compound & symmetry & case & experiment & method & remark & result \\
\hline
Sr3SiO & Pnma & Cl on O's site, in the growth that favours it most & - & r2SCAN+rVV10 with HSE06 band edges & further charges may be stable & formation energy with Fermi level in mid gap 1.42 eV \\
Zr3TeSe5 & P31m & - & - & GAM & doubtful: it includes the strain energy of another functional's geometry & formation energy -0.8 eV/atom \\
tetragonal ZnBeSe2 & I-42d, #122 & at 300 K & - & r2SCAN & - & cubic forces at classical thermal displacements percent of harmonic 18; four phonon percent of heat carrying phonons scattering 8; tunnelling percent of conductivity 1 \\
low-temperature monoclinic BaBiO3 & P21/c & (001) surface, ending in 2 O over 2 Bi, from the bulk band edges & - & r2SCAN & - & surface ionization energy 4.7 eV \\
monoclinic YBiO4 & P2/c, #13 & - & - & MACE-MPA-0 (machine-learned potential) & - & shear modulus (Hill average) 49.94 GPa; Young's modulus (Hill average) 131.2 GPa; Poisson's ratio (Hill average) 0.314; longitudinal speed of sound in a polycrystal 5.049 km/s; transverse speed of sound in a polycrystal 2.629 km/s; elastic Debye temperature 364.6 K \\
orthorhombic BaNiO2 & Cmcm, #63 & Cl_O & - & r2SCAN with HSE06 band edges & - & unpaired electrons (charge +1) 0.00; unpaired electrons (charge 0) 1; unpaired electrons (charge -1) 0.00 \\
monoclinic Pu2I3F & C2/m, #12 & - & - & r2SCAN+rVV10 & - & magnetisation 0.66 T \\
TlLa2AgS4 & Cmcm & - & - & r2SCAN+rVV10 shifted to the HSE06 gap & - & calculated onset above band gap 1.14 eV; onset of direct absorption at 10 per μm 3.48 eV; direct absorption at 589 nm 0.00 per μm; efficiency of an ideal solar cell 0.5 μm thick by direct absorption 6.2 % \\
Ba2CuScO4 & P4/mmm & - & - & r2SCAN & - & volume 17 Å³/atom \\
naumannite (Ag2Se) & - & - & - & PBEsol & - & bulk modulus 73 GPa \\
orthorhombic NaCu2NbS4 & Ama2, #40 & - & - & r2SCAN + SOC & - & undoped Seebeck coefficient (a, 900 K) 138 μV/K; undoped Seebeck coefficient (c, 900 K) -78 μV/K \\
rhombohedral Cu2SnCl6 & R3, #146 & +3% biaxial strain in the (0001) plane, other dimensions held & - & r2SCAN+D3(BJ) & without LO-TO splitting & highest zone-center phonon 280 cm-1 \\
orthorhombic ordered Ba0.5Ca0.5Te & Pmmn, #59 & - & - & r2SCAN + SOC & - & valence spin splitting 0.00 meV; valence spin splitting coefficient α 0.00 eV Å; conduction spin splitting 0.00 meV; conduction spin splitting coefficient α 0.00 eV Å \\
VPd6Cu & P4/mmm & - & - & r2SCAN & - & calculated band gap 0.0 eV \\
cubic AuZnIn & F-43m, #216 & - & - & r2SCAN & - & wavelength (dip in reflectance) 480 nm; reflectance (dip in reflectance) 56 % \\
6H-Ba3CdRu2O9 & - & - & - & HSE06 & - & calculated band gap 2.8 eV \\
SrNb2O6 & C2/m & electrons & - & HSE06 + SOC & - & Seebeck coefficient at 600 K (doping 1e+18 per cm³) -656 μV/K; Seebeck coefficient at 600 K (doping 1e+19 per cm³) -459 μV/K; Seebeck coefficient at 600 K (doping 1e+20 per cm³) -266 μV/K; Seebeck coefficient at 600 K (doping 1e+21 per cm³) -113 μV/K \\
tetragonal Sr2Au4Al3Sn & P-4m2, #115 & - & - & r2SCAN & - & volume 22 Å³/atom \\
rhombohedral Rb4Sc3PuTe8 & R-3m, #166 & - & - & r2SCAN+rVV10 & - & formation energy -1.5 eV/atom \\
monoclinic C9H6CrO3 & P2_1/m, #11 & F_O, site 4f at 0.43 0.06 0.28 & - & HSE06 & - & transition level above valence band (+1/0) 1.69 eV; transition level below conduction band (+1/0) 2.48 eV; transition level above valence band (0/-1) 3.71 eV; transition level below conduction band (0/-1) 0.47 eV \\
trigonal CsV(SO4)2 & P-3, #147 & at 600 K & - & r2SCAN+U & - & cubic forces at classical thermal displacements percent of harmonic 19 \\
Ta6W & C2/m & - & - & r2SCAN & - & volume 18 Å³/atom \\
orthorhombic Pd5PtCu6 & Cmmm, #65 & - & - & r2SCAN & - & calculated band gap with spin-orbit coupling 0.00 eV \\
rhombohedral Y2Co5Cu2 & R-3m, #166 & - & - & r2SCAN & - & largest atomic moment 1.67 μB; magnetisation 0.57 T; size of the spin polarisation at Fermi level 38 %; lead of parallel spins over the best other order 10.6 meV per magnetic atom \\
Zn2SnSiAs4 & I-4 & (001) surface, ending in half a plane of As over ZnSi, from the bulk band edges & - & HSE06 & - & surface ionization energy 5.6 eV \\
V6O11F & Pm & - & - & r2SCAN+U & - & field gradient Vzz (F) -8.34 ×10²¹ V/m²; field gradient's asymmetry (F) 0.67 \\
tetragonal CaPd2Si2 & P4/nmm, #129 & - & - & r2SCAN & - & field gradient Vzz (Ca) 0.92 ×10²¹ V/m²; field gradient's asymmetry (Ca) 0.00; quadrupole coupling size (Ca) 0.903 MHz; highest NQR line (Ca) 0.193 MHz \\
orthorhombic YbBi2S4 & Pnma, #62 & - & - & r2SCAN & - & energy above hull 58 meV/atom; cohesive energy 3.59 eV/atom; density 7.14 g/cm³; formation energy with spin-orbit coupling -0.885 eV/atom \\
monoclinic CuAlTeSe & Cc, #9 & - & - & HSEsol & - & calculated band gap 2.2 eV \\
rock salt SnTe & - & - & bulk modulus = 37.8 GPa (isotropic average of measured elastic constants) & PBEsol, Reuss's bound at 300 K, on the crystal relaxed again in that & - & bulk modulus 44 GPa \\
cubic LiTl2ScF6 & Fm-3m, #225 & - & - & r2SCAN + SOC & - & valence spin splitting 0.00 meV; valence spin splitting coefficient α 0.00 eV Å; conduction spin splitting 0.00 meV; conduction spin splitting coefficient α 0.00 eV Å \\
monoclinic LiSrB3S6 & Cc, #9 & p-type conduction & - & r2SCAN + SOC & - & Seebeck coefficient at 300 K (doping 1e+18 per cm³) 657 μV/K; Seebeck coefficient at 300 K (doping 1e+19 per cm³) 458 μV/K; Seebeck coefficient at 300 K (doping 1e+20 per cm³) 263 μV/K; Seebeck coefficient at 300 K (doping 1e+21 per cm³) 75 μV/K \\